Compound & Symmetry & Case & Theory & Remark & Result & expt. \\
\hline
rhombohedral strontium nitride & R-3c & - & hybrid DFT (HSE06) & - & theoretical band gap 1.0 eV & - \\
trigonal Pb2CaRa3O6 & P-3m1 & - & DFT (r2SCAN) & - & per-atom electron population of the occupied Pb(6s) states 1.5; occupied Pb 6s band center relative to the valence band maximum -6.10 eV; per-atom electron population of the occupied Pb(6p) states 1.5; occupied Pb 6p band center relative to the valence band maximum -2.03 eV; per-atom electron population of the occupied O(2p) states 5.2; occupied O 2p band center relative to the valence band maximum -1.32 eV & - \\
P63/mmc NbSe2(0001) on Pnma TlF3(010) & - & - & r²SCAN+rVV10 with HSE06 band edges & this method failed a lab check: a barrier's change between two metals on one substrate & E_c − E_F at the interface -0.27 eV; E_F − E_v at the interface 3.51 eV & - \\
LiSmSi & Pnma & - & vdW-DF-cx & - & cell volume per atom 20 Å³/atom & - \\
cubic Pt3Ho & Pm-3m & - & DFT (r2SCAN) & - & spectral reflectance R(λ) at 450 nm 66 %; spectral reflectance R(λ) at 550 nm 57 %; spectral reflectance R(λ) at 633 nm 46 %; spectral reflectance R(λ) at 650 nm 45 % & - \\
orthorhombic Hg2Pb2S3Te & Pmmm & - & DFT (LDA) & - & density of states within about 0.2 eV of the Fermi energy 0.278 states/eV per atom & - \\
MoCr3B4 & Imm2 & - & DFT (r2SCAN) & - & magnetic moment 0.0 μB per atom & - \\
Li2SrSiTe4 & I-42m & - & r²SCAN+rVV10 & - & bulk modulus B_0 30 GPa & - \\
PmP2O6Br & P21/c & - & r²SCAN+rVV10 & - & density ρ 3.94 g/cm³; formation energy ΔE_cp relative to the most competing phases 31 meV per atom & - \\
BiSbS3 & Pnma & - & r²SCAN+rVV10 & - & exfoliation energy without layer relaxation 33.6 meV Å⁻²; bulk layer spacing d 5.66 Å; distance of closest approach between atoms of different layers 3.39 Å & - \\
Au7Ag2 & P-31m & - & DFT-PBEsol & without LO-TO splitting & highest Γ-point phonon frequency 153 cm^-1 & - \\
EuB2S4 & P21/c & - & DFT (r2SCAN) & - & local magnetic moment on Eu 6.87 μB & - \\
t-sodium thiophosphate & - & - & r²SCAN shifted to the HSE06 gap & - & ordinary refractive index at 589 nm 2.10; RI at 589 nm (along c) 2.09 & - \\
orthorhombic WNb(0 1 0) surface & Cmmm & 9.1 Å thick film & hybrid DFT (HSE06) & - & electron work function 4.8 eV & - \\
monoclinic V4SnO12 & C2 & - & r²SCAN+rVV10 & - & bulk modulus B_0 45 GPa & - \\
tetragonal NiVSrAs2 & I-4m2 & Pt atom occupying a Ni lattice site (Pt_Ni), 1/5 substitution & DFT-PBEsol & - & density of states within about 0.4 eV of the Fermi energy 0.569 states/eV per atom; spin polarisation near the Fermi level 39.27 %; net spin magnetization integrated over the cell 5.285 μB; highest spin moment of any atom 1.095 μB & - \\
tetragonal Bi2CaO6(0 0 1) surface & P4_2/mnm & a half-occupied layer of CaO2 termination above Bi & DFT (r2SCAN) & - & surface energy per unit area 1.1 J m-2 & - \\
rhombohedral CsSiI3 & R3m & - & r²SCAN+rVV10 & - & magnetic moment 0.0 μB per atom & - \\
triclinic SnCuF6 & P-1 & - & PBEsol+U & - & vibrational frequency with the highest IR intensity 526 cm^-1; IR intensity of the most intense mode 497 km/mol; sum of IR intensities 1883 km/mol; maximum polar-mode LO frequency ω_LO 632 cm^-1 & - \\
monoclinic ZrPN3 & C2/c & holes & HSE06 + spin-orbit coupling & - & thermopower S with 1e+18 carriers/cm³ at room temperature 558 uV/K; thermopower S with 1e+19 carriers/cm³ at room temperature 361 uV/K; thermopower S with 1e+20 carriers/cm³ at room temperature 178 uV/K; thermopower S with 1e+21 carriers/cm³ at room temperature 51 uV/K & - \\
rhombohedral lithium zinc vanadate & R-3 & temperature: 300 & Boltzmann equation in PET-MAD, on a structure that the potential relaxed and DFT didn't & - & off-diagonal share of the lattice thermal conductivity at room temperature in an MLIP-based BTE calculation 8.09 %; MLIP-BTE ratio of four-phonon to total scattering for heat-conducting modes at room temperature 13.9 %; cutoff MFP giving half of the total lattice thermal conductivity at room temperature by the BTE with a machine-learned force field 48.9 nm; κ_lat (a axis, 300 K, MLIP-BTE) 3.78 W m⁻¹ K⁻¹; bb component of the lattice thermal conductivity tensor at room temperature (BTE with MLIP force constants) 3.78 W m⁻¹ K⁻¹; lattice thermal conductivity along [001] at room temperature obtained by solving the BTE with MLIP force constants 4.43 W m⁻¹ K⁻¹ & - \\
Ag2ScTlS4 & I-4 & - & DFT (r2SCAN) & - & E_form -0.8 eV per atom & - \\
tetragonal Zn4TeSe2S & I-42m & - & DFT (r2SCAN) & - & average on-site force constant of Zn 96 N/m; average on-site force constant of Te 140 N/m; average on-site force constant of Se 135 N/m; average on-site force constant of S 142 N/m & - \\
orthorhombic Al2Th2C3(0 1 0) surface & Pnnm & 5.8 Å thick film & hybrid DFT (HSE06) & - & surface electron affinity (EA) 2.9 eV & - \\
triclinic MnMgP2O7 & P-1 & - & r²SCAN+U & - & E_hull 0.0 meV per atom; density ρ 3.47 g/cm³ & - \\
tetragonal Rb2GeI2Cl2 & I4/mmm & - & r²SCAN+rVV10 & - & theoretical min. direct gap 1.64 eV; theoretical fundamental gap including spin–orbit effects 1.58 eV & - \\
famatinite Cu3SbS4 & I-42m & - & DFT (r2SCAN) & - & cell volume per atom 19 Å³/atom & volume = 19.49 Å³/atom (diffraction) \\
tetragonal MgLaSiH & P4/nmm & - & DFT (r2SCAN) & - & ħω_p 0.68 eV; root-mean-square Fermi velocity 3.57 ×10⁵ m/s; ρ_0λ product 399 ×10⁻¹⁶ Ω m²; lowest Drude plasma frequency 0.65 eV; Drude plasma energy (maximum over directions) 0.70 eV; ρ_0λ along the best axis 369 ×10⁻¹⁶ Ω m² & - \\
PtTeS/WTeSe vdW heterojunction & - & - & r²SCAN+rVV10 with HSE06 band edges & unreliable, as it has next to no gap & conduction band offset E_c(PtTeS) − E_c(WTeSe) -1.177 eV & - \\
TiN (100) on Y2C (0001) & - & - & r²SCAN+rVV10 & - & interface separation energy 2.11 J m-2; d_min (film–substrate) 2.43 Å; work function difference (TiN minus Y2C) -1.11 eV & - \\
SrRh2Al2 & P4/nmm & - & DFT (r2SCAN) & - & Im ε_inter at ħω = 3 eV 9.3; Im ε_inter at ħω = 5 eV 3.8 & - \\
orthorhombic Cd2KF5 & Immm & neutral Cd monovacancy (VCd), 32-site supercell & r²SCAN+rVV10 & - & net spin magnetization integrated over the cell 2 μB; highest spin moment of any atom 0.205 μB & - \\